AgTeO3 (space group P21/m)
functional: r²SCAN
remark: without LO-TO splitting
highest zone-center phonon: 769 cm-1

Ca4PCl5 (space group C2/m), lattice fixed to that of Ca4PBr5
functional: r²SCAN
remark: without LO-TO splitting
highest zone-center phonon: 279 cm-1

Ta7Cr (space group Pmmm)
functional: MACE-MPA-0 (machine-learned potential)
remark: without LO-TO splitting
highest zone-center phonon: 220 cm-1

Hf2SnGeO8 (space group Cmmm)
functional: PET-OMAD-S (machine-learned potential)
remark: without LO-TO splitting
highest zone-center phonon: 770 cm-1

ZrAl2Si (space group I4/mmm)
functional: r²SCAN
remark: without LO-TO splitting
highest zone-center phonon: 339 cm-1

SbRh3 (space group Pm-3m), (001) in-plane biaxial strain of +1.2%
functional: HSE
remark: without LO-TO splitting
highest zone-center phonon: 242 cm-1

Sr2GaNbO6 (space group I4/m)
functional: MACE-MPA-0+D3(BJ) (machine-learned potential)
remark: without LO-TO splitting
highest zone-center phonon: 786 cm-1

Sr3Lu2Ag2O5Se2 (space group I4/mmm)
functional: r2SCAN+D3(BJ)
remark: without LO-TO splitting
highest zone-center phonon: 726 cm-1

Y2GeS (space group I-42d), lattice fixed to that of In2GeS
functional: GGA-PBEsol
remark: without LO-TO splitting
highest zone-center phonon: 322 cm-1

WReS3Te (space group P3m1), [0001], [1-100] shear strain component = +2.25%
functional: r2SCAN+D3(BJ)
remark: without LO-TO splitting
highest zone-center phonon: 433 cm-1

NiMn2O8 (space group P-3)
functional: r2SCAN+U+rVV10
remark: without LO-TO splitting
highest zone-center phonon: 1048 cm-1

Al3NPAs (space group P3m1), P = 4 GPa
functional: r²SCAN
remark: without LO-TO splitting
highest zone-center phonon: 713 cm-1

γ-TiAl (space group P4/mmm), +2.4% shear strain between [001] and [110]
functional: LDA
remark: without LO-TO splitting
highest zone-center phonon: 325 cm-1

LaPdAuGe2 (space group P4/nmm)
functional: PET-MAD-S 1.6 (machine-learned potential)
remark: without LO-TO splitting
highest zone-center phonon: 225 cm-1

Mg3VO4 (space group Cmmm)
functional: PBEsol+U
remark: without LO-TO splitting
highest zone-center phonon: 578 cm-1

Cu2In2O5 (space group Pna21)
functional: r²SCAN
remark: without LO-TO splitting
highest zone-center phonon: 634 cm-1

Sr2Zn2In2GaPb3 (space group C2)
functional: PET-OMat-S (machine-learned potential)
remark: without LO-TO splitting
highest zone-center phonon: 185 cm-1

AsTe3 (space group P4/mmm)
functional: GGA-PBEsol
remark: without LO-TO splitting
highest zone-center phonon: 170 cm-1

Na4NiPdC12 (space group P4/mmm)
functional: HSE
remark: without LO-TO splitting
highest zone-center phonon: 2193 cm-1

Mg4STe3 (space group R3m)
functional: r²SCAN
remark: without LO-TO splitting
highest zone-center phonon: 365 cm-1

Na2MnSnCl6 (space group R3)
functional: r²SCAN
remark: without LO-TO splitting
highest zone-center phonon: 249 cm-1

AgScSe2 (space group P-3m1)
functional: r²SCAN
remark: without LO-TO splitting
highest zone-center phonon: 266 cm-1

Ba2LaRuO6 (space group P-1), (100) in-plane biaxial strain of -0.5%
functional: MACE-MPA-0+D3(BJ) (machine-learned potential)
remark: not the ground state; without LO-TO splitting
highest zone-center phonon: 721 cm-1

Ba4Mn3TiO12 (space group R-3m)
functional: r2SCAN+U
remark: without LO-TO splitting
highest zone-center phonon: 747 cm-1

NiFe2(PO4)3 (space group R-3c)
functional: r2SCAN+U
remark: without LO-TO splitting
highest zone-center phonon: 1058 cm-1

Heusler NbRu2Al, (001) in-plane biaxial strain of +0.5%
functional: GGA-PBEsol
remark: without LO-TO splitting
highest zone-center phonon: 307 cm-1

Ti6Nb4CoPd (space group I4/mmm)
functional: GGA-PBEsol
remark: without LO-TO splitting
highest zone-center phonon: 272 cm-1

Mg2Si5N8 (space group Cc)
functional: r²SCAN
remark: without LO-TO splitting
highest zone-center phonon: 1073 cm-1

tetragonal KBH4
functional: r²SCAN
remark: without LO-TO splitting
highest zone-center phonon: 2403 cm-1
observed: KBH4 (rock salt type, face-centred cubic, Fm-3m): highest zone-centre phonon = 2305 cm⁻¹ (powder, Raman spectroscopy)

YLuSi2O7 (space group C2)
functional: r²SCAN
remark: without LO-TO splitting
highest zone-center phonon: 1088 cm-1

L21 HfRu2Sn
functional: r²SCAN
remark: without LO-TO splitting
highest zone-center phonon: 224 cm-1

TiMo (space group Imma)
functional: MACE-MPA-0 (machine-learned potential)
remark: without LO-TO splitting
highest zone-center phonon: 237 cm-1